Calculated properties

| Formula | Symmetry | Case | Theory | Remark | Result | lab value |
|---|---|---|---|---|---|---|
| Cs2ZrP2 | Ibam | - | r2SCAN+rVV10 | - | energy above hull 15 meV/atom; cohesive energy 3.81 eV/atom; density 3.74 g/cm³ | - |
| ZrTiVN3 | P3m1 | under biaxial strain of +0.8% in the (0001) plane | r2SCAN meta-GGA | - | lattice constant a 3.092 Å; lattice constant c 7.373 Å; density 6.313 g/cm³; mean distance to the nearest neighbour 2.144 Å; shortest distance from N to its first shell of neighbours 2.116 Å; longest distance from N to its first shell of neighbours 2.255 Å | - |
| La3Mg3IrPd2 | P-62m | - | r2SCAN meta-GGA | - | colour CIELAB (L*) 76; colour CIELAB (a*) 11; colour CIELAB (b*) 5; colour CIELAB (C*) 12 | - |
| Ni2Rh5 | I4/mmm | - | r2SCAN meta-GGA | - | shear modulus 138 GPa; Young's modulus 350 GPa; Poisson ratio 0.27; density 11.6 g/cm³; hydrostatic bulk modulus 250 GPa; universal anisotropy index 0.44 | - |
| LaInSnBi | Pmmm | - | r2SCAN+rVV10 | - | field gradient Vzz (La) -1.94 ×10²¹ V/m²; field gradient's asymmetry (La) 0.98; quadrupole coupling size (La) 9.65 MHz; highest NQR line (La) 1.85 MHz; field gradient Vzz (In) 8.87 ×10²¹ V/m²; field gradient's asymmetry (In) 0.81 | - |
| Ag2HgSiTe3Se | Cm | - | r2SCAN+SOC | The undoped crystal's own electrons and holes change the coefficient by 10 μV/K or more up to 10¹⁸ per cm³ at 600 K and up to 10¹⁹ at 900 K, and the second set's often at heavier doping and lower temperature too. Those values, of which some even have their sign reversed, hang on the gap, and on giving electrons and holes the same relaxation time. r2SCAN usually makes a gap too narrow. HSE06 gives these bands a gap of 0.83 eV | undoped conductivity over relaxation time (300 K) 0.00020 ×10¹⁸ per Ω m s; undoped conductivity over relaxation time (600 K) 0.048 ×10¹⁸ per Ω m s; undoped conductivity over relaxation time (900 K) 0.43 ×10¹⁸ per Ω m s | - |
| Sr2ZnN2 | I4/mmm | - | r2SCAN meta-GGA | - | rms displacement along one axis at 298 K (Sr) 0.086 Å; rms displacement along one axis at 298 K (Zn) 0.089 Å; rms displacement along one axis at 298 K (N) 0.097 Å | - |
| CaLaIr2Al | Imm2 | - | r2SCAN meta-GGA | - | states at Fermi level with spin-orbit coupling 0.52 per eV per atom; cohesive energy with spin-orbit coupling 5.24 eV/atom | - |
| Rb2KCu2Cl7 | I4/mmm | - | r2SCAN+U+rVV10 | - | field gradient's asymmetry (Cu) 0.00; quadrupole coupling size (Cu) 50.3 MHz; highest NQR line (Cu) 25.2 MHz | - |
| Zr6AgAs2 | P-62m | - | r2SCAN meta-GGA | - | states at the Fermi level 0.73 per eV per atom | - |
| SrCa7Mn5Ti3O23 | P1 | - | r2SCAN+U | - | elastic constant (C24) -0.6 GPa; elastic constant (C25) -9.9 GPa; elastic constant (C26) 2.4 GPa; elastic constant (C34) -0.7 GPa; elastic constant (C35) -3.4 GPa; elastic constant (C36) 4.4 GPa | - |
| LiLa(CO3)2 | C2/c | - | r2SCAN meta-GGA | - | field gradient Vzz (Li) -0.121 ×10²¹ V/m²; field gradient's asymmetry (Li) 0.11; quadrupole coupling size (Li) 0.117 MHz; highest NQR line (Li) 0.059 MHz; field gradient Vzz (La) -6.33 ×10²¹ V/m²; field gradient's asymmetry (La) 0.67 | - |
| MgNi2P | Pnma | - | r2SCAN meta-GGA | - | quadrupole coupling size (Ni) 9.97 MHz; highest NQR line (Ni) 5.14 MHz; field gradient Vzz (P) 1.70 ×10²¹ V/m²; field gradient's asymmetry (P) 0.95 | - |
| CeIr2Si2 | I4/mmm | (101) surface plane, outermost layer a half layer of Ce, subsurface Ir | r2SCAN meta-GGA | - | tensile surface stress averaged over directions 0.3 N/m | - |
| Sr2WN3 | P-1 | - | r2SCAN+SOC | The undoped crystal's own electrons and holes change the coefficient by 10 μV/K or more up to 10¹⁹ per cm³ at 900 K, and the second set's often at heavier doping and lower temperature too. Those values, of which some even have their sign reversed, hang on the gap, and on giving electrons and holes the same relaxation time. r2SCAN usually makes a gap too narrow. HSE06 gives these bands a gap of 1.71 eV | undoped Seebeck coefficient (best conducting, 600 K) -988 μV/K; undoped Seebeck coefficient (best conducting, 900 K) -696 μV/K; undoped Seebeck coefficient (second, 600 K) -651 μV/K; undoped Seebeck coefficient (second, 900 K) -511 μV/K; undoped Seebeck coefficient (third, 600 K) -849 μV/K; undoped Seebeck coefficient (third, 900 K) -620 μV/K | - |
| triclinic CuWO4 | P-1 | - | r2SCAN meta-GGA | - | largest spin moment within a sphere 0.68 μB | ordered moment = 0.67 μB (for Cu) |
| Ca2LaRu | Cmcm | - | r2SCAN+rVV10 | - | quadrupole coupling size (La) 58.7 MHz; highest NQR line (La) 12.5 MHz; field gradient Vzz (Ru) -8.87 ×10²¹ V/m²; field gradient's asymmetry (Ru) 0.73; quadrupole coupling size (Ru) 98.6 MHz; highest NQR line (Ru) 27.3 MHz | - |
| Mg2Cd3ZnS6 | P2/m | uniaxially strained by -2% along [001] | HSE06@PBE | - | calculated band gap 1.13 eV | - |
| Y2SiO5 | Pnma | - | r2SCAN meta-GGA | - | gap slope with pressure 32.8 meV/GPa; calculated gap slope with log volume -5.25 eV; calculated least direct gap slope with log volume -1.30 eV; hydrostatic bulk modulus 160 GPa | Y2SiO5 (C2/c): bulk modulus = 108 GPa (polycrystal, impulse excitation) |
| TiAuIn | P63/mmc | - | r2SCAN meta-GGA | - | resistivity times mean free path along worst axis 22.5 ×10⁻¹⁶ Ω m² | - |
| GeV4S8 | I-4m2 | (110) surface plane, outermost layer 2 S, subsurface 2 S and 2 V, from the bulk band edges | HSE06 hybrid DFT | - | surface electron affinity 4.90 eV | - |
| La2Au | Pnma | (100) surface, ending in La over Au and, on the other side, ending in 2 La over La | r2SCAN meta-GGA | - | mean surface energy 0.94 J/m²; mean tensile surface stress averaged over directions 1.1 N/m | - |
| B2NP | P-4m2 | under biaxial strain of -1.2% in the (110) plane | vdW-DF2 | - | calculated smallest direct gap 1.822 eV | - |
| Sn2PbSi5 | Cmm2 | - | SCAN | - | formation energy 0.23 eV per atom | - |
| Y2InSn3 | Cmmm | (130) surface plane | r2SCAN meta-GGA | - | surface energy 0.80 J/m² | - |
| ordered Mg0.5Zn0.5S0.875Se0.125 | P3m1 | - | MN15 | - | calculated smallest direct gap 4.539 eV | - |
| SrLaTa2O3N3 | P1 | - | r2SCAN meta-GGA | - | electrons per atom (filled shells, La 5d) 1.2; band centre from the valence band top (filled shells, La 5d) -3.38 eV; electrons per atom (filled shells, La 4f) 0.2; band centre from the valence band top (filled shells, La 4f) -2.24 eV; electrons per atom (filled shells, Ta 5d) 2.5; band centre from the valence band top (filled shells, Ta 5d) -4.12 eV | - |
| Ba2RuIrGa6 | Fm-3m | Ni substituting for Ru, 1 in 4 | r2SCAN meta-GGA | - | lattice constant a 9.645 Å; mean distance from the doped site to its 6 nearest neighbours 2.329 Å; change in volume per atom -0.947 % | - |
| BiIn2Se4 | P4/nnc | Sb_Se, at the allowed chemical potentials that minimize its formation energy | r2SCAN+rVV10 with HSE06 band edges | - | formation energy with Fermi level in mid gap 0.78 eV | - |
| Ag2Ni3F8 | C2/m | - | r2SCAN+U | - | electron mass (at 4° from a) 0.51 m_e; electron mass (across that direction) 0.55 m_e | - |
| RuOBrCl | Imm2 | - | r2SCAN+rVV10 | - | hole mass (along b) 0.21 m_e; hole mass (along a) 6.1 m_e; hole mass (along c) 13 m_e | - |
| Tl2HfI4Cl2 | C2/m | - | r2SCAN+rVV10 | - | electrons per atom (filled shells, Cl 3p) 5.4; band centre from the valence band top (filled shells, Cl 3p) -2.69 eV | - |